Calculated properties

## SrYAgSe3 [Cmcm, orthorhombic], (010) slab, outermost layer Sr, subsurface 2 Se, from the bulk band edges
HSE results
VBM depth below vacuum: 3.65 eV

## Y3ScZn4 [R-3m]
r²SCAN results
Y 4d orbital occupancy per atom: 2.6
barycentre of the filled part of the Y 4d band referenced to the Fermi energy: -1.78 eV
Sc 3d orbital occupancy per atom: 1.9
barycentre of the filled part of the Sc 3d band referenced to the Fermi energy: -1.42 eV
Zn 3d orbital occupancy per atom: 9.9
barycentre of the filled part of the Zn 3d band referenced to the Fermi energy: -7.21 eV

## Ta5S8 [P63/mmc, hexagonal]
r²SCAN results
centroid of the Ta-projected phonon DOS: 149 cm^-1
centroid of the S-projected phonon DOS: 312 cm^-1

## Cu(110) (Fm-3m)/Bi12GeO20(110) (I23) interface
r2SCAN+rVV10 results
closest atomic contact across the interface: 2.00 Å
interfacial dipole energy: 0.60 eV

## CaSnTeO6 [P312], +1% uniaxial strain along [1-100]
SG4 results
me*: 0.42 m_e

## NaAcOsO6 [P312], 189Os Mössbauer spectrum
r²SCAN results
isomer shift δ at the Os site referred to the iridium-189 source: -2.80 mm/s

## ScTl5S4 [C2/m, monoclinic], ultrathin sheet, 2 layers thick
rVV10 results
cleavage energy Ecl: 0.49 J m⁻²

## CaHf(AsO4)2 [I-4m2, tetragonal]
r²SCAN results
convex hull distance ΔE_hull: 19 meV atom⁻¹
crystal binding energy relative to isolated atoms: 5.46 eV/atom
mass density: 5.61 g/cm³
formation energy with SOC: -2.380 eV/atom

## Hf2NbAl [Fm-3m, cubic], double counting: fixed, bands: r2scan, kelvin: 600
r2SCAN+DMFT at 600 K with a fixed double counting, paramagnetic results
calculated paramagnetic-phase band gap from dynamical mean-field theory: 0.0 eV
mass enhancement m*/m from DFT+DMFT: 1.06
coefficient of the T-linear electronic heat capacity per formula unit in DMFT: 8.0 mJ/(mol K²)
largest long-lived local moment of the paramagnet along a single axis from dynamical mean-field theory: 0.18 μ_B
largest single-axis instantaneous local moment from dynamical mean-field theory: 1.65 μ_B

## Ta6PtAg [Pm-3, cubic]
PET-OMAD-S (machine-learned potential) results
softest optical mode frequency at q = 0 (negative if unstable): 88.25 cm^-1

## RbZn4(BO3)3 [P2/c, monoclinic], Zn self-interstitial (Zn_i)
r2SCAN with HSE06 band edges results
remark: further charges may be stable
(2+/0) CTL above the VBM: 3.16 eV
(2+/0) CTL below the CBM: 1.60 eV

## kröhnkite-type Na2Mn(SO4)2·2H2O
r2SCAN+U results
rms displacement u_rms of O along [100] at T = 298 K: 0.122 Å
root mean square displacement (RMSD) of O along the crystallographic b axis at 298 K: 0.128 Å
298 K rms displacement ⟨u_c²⟩^(1/2) of oxygen atoms: 0.123 Å

## rhombohedral LaWN3, 600 K
r²SCAN results
phonon thermal conductivity in the a direction inside one 100 nm grain: 3.8 W/m-K
grain-interior phonon thermal conductivity parallel to b at 100 nm grain size: 3.8 W/m-K
single-grain lattice thermal conductivity κl (c axis, 100 nm grain): 3.0 W/m-K

## MgGaAlTe4 [I-4]
r2SCAN+rVV10 results
zz component of the Mg electric-field-gradient tensor in its principal axis system: 0.30 ×10²¹ V/m²
η of the EFG at Mg: 0.00
absolute value of eQV_zz/h at the magnesium nucleus: 1.45 MHz
highest nuclear quadrupole resonance frequency of magnesium: 0.435 MHz
zz component of the Ga electric-field-gradient tensor in its principal axis system: 0.83 ×10²¹ V/m²
η of the EFG at Ga: 0.00

## Sr3CoN3 [P63/m], at 300 K
r²SCAN results
phonon thermal conductivity in the a direction inside one 100 nm grain: 2.6 W/m-K
grain-interior phonon thermal conductivity parallel to b at 100 nm grain size: 2.6 W/m-K
single-grain lattice thermal conductivity κl (c axis, 100 nm grain): 4.7 W/m-K

## NiCuZn5 [P4/mmm, tetragonal]
r²SCAN results
reflectance at 450 nm: 57 %
reflectance at 550 nm: 55 %
reflectance at 633 nm: 73 %
reflectance at 650 nm: 76 %

## BaAg2In6 [P4/mmm, tetragonal]
r²SCAN results
bare intraband plasma frequency ħω_p: 5.37 eV
minimum unscreened ħω_p over polarizations: 3.50 eV
lowest plasmon energy: 10.31 eV
plasmonic quality factor −ε1/ε2 at 633 nm: 0.79
total solar absorptance of an opaque surface: 23 %
luminous transmittance T_lum for a 10 nm thin film: 17 %

## chalcopyrite CdGeAs2 [I-42d], holes
HSE06 + SOC results
maximum PF/τ at room temperature with a Seebeck coefficient of at least 100 μV/K in magnitude: 4.5 ×10¹⁰ W/(m K² s)
maximum PF/τ at 600 K with a Seebeck coefficient of at least 100 μV/K in magnitude: 22 ×10¹⁰ W/(m K² s)

## Cs2YScTe4 [P2/m, monoclinic]
r2SCAN shifted to the HSE06 gap + SOC results
calculated absorption onset energy minus bandgap: 0.66 eV
absorption threshold for vertical transitions at α = 10 μm⁻¹: 2.41 eV
direct optical absorption coefficient α at λ = 589 nm: 1.2 per μm
η_max of an ideal 0.5 μm thick solar cell (direct transitions only): 15.2 %

## wurtzite AlN [P63mc]
r²SCAN results
V/N: 10.4 Å³/atom
observed: volume 10.43 Å³/atom (diffraction)

## Sr2Cu(PO4)2 [C2/m, monoclinic]
Boltzmann equation in r2SCAN+U results
remark: without scattering by spins
ratio of κph along the most conductive direction to that along the least conductive (300 K, Boltzmann equation, r²SCAN+U): 1.30
lattice thermal conductivity along the least conductive direction at room temperature (BTE, r2SCAN+U): 2.46 W/m-K
average κ_lat (r2SCAN+U, 300 K): 2.90 W/m-K

## Mg30CrSnO32 [P4/mmm]
r2SCAN+U results
V/N: 9.6 Å³/atom

## ordered Cs0.5K0.5NbN2 [F-43m, cubic]
DD-RSH-CAM results
calculated band gap: 2.91 eV

## ordered Mg0.4Hg0.4Zn0.2Te [I-4m2, tetragonal]
GGA-PBEsol results
incompressibility: 41 GPa

## BaPbI [R-3m, rhombohedral], ultrathin sheet, 2 layers thick
MVS results
work function φ: 4.81 eV

## MgCrO4 [Cmcm, orthorhombic], 600 K
r²SCAN results
κ_lat: 4.5 W/m-K
isotope-pure lattice thermal conductivity (LTC): 4.6 W/m-K
κL at 100 nm grain size: 3.9 W/m-K
lattice contribution to the thermal diffusivity: 1.5 mm²/s
heat capacity at constant volume (Cv): 3.06 MJ/(m³ K)
heat-capacity-weighted anharmonic linewidth-to-frequency ratio in percent: 3.5

## Ti3Mo2Co [P4/mmm, tetragonal]
r²SCAN results
V/N: 14.9 Å³/atom

## M-Nb2O5 [I4/mmm, tetragonal], neutral Nb vacancy defect (Vac_Nb), Nb-rich chemical potentials, position 8i, (x, y, z) = (0.4, 0, 0)
r²SCAN results
energy of formation with atoms fixed at their unrelaxed positions: 17.38 eV
change in net magnetic moment: 3 μ_B

## MgRuBi [P4/nmm]
r²SCAN results
G-modulus: 36.9 GPa
modulus of elasticity: 95.8 GPa
Poisson coefficient: 0.30
mass density: 8.90 g/cm³
inverse volume compressibility: 78.1 GPa
AU: 1.8

## TiNbSb [I4/mmm, tetragonal]
r²SCAN results
Ti 3d projected DOS at the Fermi level (states/eV per Ti atom): 1.11
Nb 4d projected DOS at the Fermi level (states/eV per Nb atom): 0.48
Sb 5s projected DOS at the Fermi level (states/eV per Sb atom): 0.010
Sb 5p projected DOS at the Fermi level (states/eV per Sb atom): 0.11

## HfAuAl [F-43m, cubic], 300 K
r²SCAN results
frequency at 50% cumulative lattice thermal conductivity: 59 cm^-1
frequency at 90% cumulative lattice thermal conductivity: 103 cm^-1

## FePt(100) (P4/mmm)/Sr3BiN(110) (Pm-3m) interface
r2SCAN+rVV10 results
remark: this method failed a lab check: work of separation
work of separation: 1.63 J m⁻²